Formula, Space group, Case, Functional, Remark, Result, experiment
Ca3AsN (100) [Pnma] covered by Ba2PCl (10-14) [R-3m], -, -, r²SCAN+rVV10 with HSE06 band edges, -, VBO (film relative to the substrate) -0.925 eV; CBO (film relative to the substrate) -0.741 eV, -
CuV3P6O24, R3, "Cu 2p, reference: copper, in space group 225", r2SCAN meta-GGA, "Divalent Cu's line probably comes out about 1.5 eV too low, so even the shift's sign may be wrong", initial-state core-level shift 1.20 eV; screening contribution to ΔE_B -2.16 eV, -
NaTa3O8, Ibam, -, r2SCAN meta-GGA, -, average Bader charge of Na 0.90 e; average Bader charge of Ta 3.05 e; average Bader charge of O -1.26 e, -
BaPbO3, Imma, -, r2SCAN meta-GGA, -, atomic volume 16 Å³ per atom, volume = 15.44 Å³/atom (diffraction)